Calculated properties

With r²SCAN, we obtain for orthorhombic CsCr2F6 (space group Imma, No. 74) a V/N of 15.9 Å³ per atom.
With vdW-DF2, we obtain for Hf2TiSe6 (space group R-3) a V/N of 27.1 Å³ per atom.
Calculations on trigonal RuCo3Ni4Ge4 (space group P3m1, No. 156) with MACE-MPA-0 (machine-learned potential) yield a V/N of 12.0 Å³ per atom.
Calculations on tetragonal ordered Sr0.5Ca0.5ZrO3 (space group I-42m, No. 121) with GGA-PBEsol yield a V/N of 13.4 Å³ per atom.
Experimentally, PbMoO4 (I41/a) has a volume of 14.90 Å³/atom (diffraction). With r²SCAN, we obtain for wulfenite (lead molybdate) a V/N of 15.0 Å³ per atom.
With r²SCAN, we obtain for tetragonal La2Zr2O5Se2 (space group I4/mmm, No. 139) a V/N of 18.8 Å³ per atom.
With HISS, we obtain for Ta2V3Mn (space group R-3m) a V/N of 14.2 Å³ per atom.
When CaSnO3 (R-3) is measured, the volume is 13.29 Å³/atom (diffraction). Calculations on rhombohedral CaSnO3 (calcium stannate) (space group R-3, No. 148) with r2SCAN+rVV10 yield a V/N of 13.3 Å³ per atom.
With r²SCAN, we obtain for orthorhombic KBa2SbO5 (space group Immm, No. 71) a V/N of 17.5 Å³ per atom.
With PET-MAD-S 1.6 (machine-learned potential), we obtain for rhombohedral Ba3Mg3SbAs2H3 (space group R3, No. 146) a V/N of 23.7 Å³ per atom.
Calculations on rhombohedral Tl2CdSnO6 (space group R3, No. 146) with r²SCAN yield a V/N of 13.6 Å³ per atom.
Calculations on triclinic Pd13Zn2 (space group P-1, No. 2) with r²SCAN yield a V/N of 14.7 Å³ per atom.
With PET-MAD-S 1.6 (machine-learned potential), we obtain for monoclinic PdAuSn8 (space group P2/c, No. 13) (2/2 SL) a V/N of 24.9 Å³ per atom.
Calculations on Ag2InGaPo4 (space group I-4) with HSE06+D3 yield a V/N of 33.8 Å³ per atom.
With r²SCAN, we obtain for Mg2TiPt9 (space group P4/mmm) a V/N of 15.1 Å³ per atom.
With r2SCAN+D3(BJ)-ATM+SOC, we obtain for KLuSe2 (space group P-3m1) (+2% biaxial strain in the (10-10) plane) a V/N of 28.5 Å³ per atom.
With r²SCAN, we obtain for tetragonal LaPt3P (space group P4mm, No. 99) a V/N of 18.4 Å³ per atom.
As measured, NaLiTe (Pnma) has a volume of 25.07 Å³/atom (diffraction). With GGA-PBEsol, we obtain for cubic NaLiTe (space group F-43m, No. 216) a V/N of 27.4 Å³ per atom.
With r2SCAN+rVV10, we obtain for monoclinic P2H (space group C2/m, No. 12) a V/N of 16.9 Å³ per atom.
Calculations on orthorhombic C2H3P5O2 (space group P212121, No. 19) with rVV10 yield a V/N of 15.6 Å³ per atom.
With PET-MAD-S 1.6 (machine-learned potential), we obtain for orthorhombic RuNiCu (space group Imm2, No. 44) (P = 5 GPa) a V/N of 11.6 Å³ per atom.
Calculations on Y2AuMg (space group Fm-3m) (-1% biaxial strain in the (111) plane) with GGA-PBEsol yield a V/N of 23.6 Å³ per atom.
With r²SCAN, we obtain for cubic LiCu3MnTe4 (space group P-43m, No. 215) a V/N of 24.8 Å³ per atom.
With HSE06+D3, we obtain for Cd2Sn2As3P (space group C2) a V/N of 26.4 Å³ per atom.
Calculations on rhombohedral Ca3Mn2O8 (space group R-3m, No. 166) with r2SCAN+U yield a V/N of 12.4 Å³ per atom.
Calculations on monoclinic CsTb5S8 (space group C2/m, No. 12) with r2SCAN+rVV10 yield a V/N of 27.2 Å³ per atom.
With r²SCAN, we obtain for orthorhombic In2S2Te (space group Immm, No. 71) a V/N of 27.4 Å³ per atom.
With r2SCAN+rVV10, we obtain for monoclinic RbSc2Cl6 (space group C2/m, No. 12) a V/N of 29.6 Å³ per atom.
With r²SCAN, we obtain for Ti4SiP (space group P4/mcc) a V/N of 15.0 Å³ per atom.
Calculations on orthorhombic Mg2ZrO4 (space group Pbam, No. 55) with rigid-ion Morse (force field) yield a V/N of 11.6 Å³ per atom.
With r²SCAN, we obtain for orthorhombic Mg4GaSi3 (space group Pmm2, No. 25) a V/N of 18.9 Å³ per atom.
With GGA-PBEsol, we obtain for tetragonal Pt3CuNiAl3 (space group I4mm, No. 107) (-2% equibiaxial strain in (100)) a V/N of 13.6 Å³ per atom.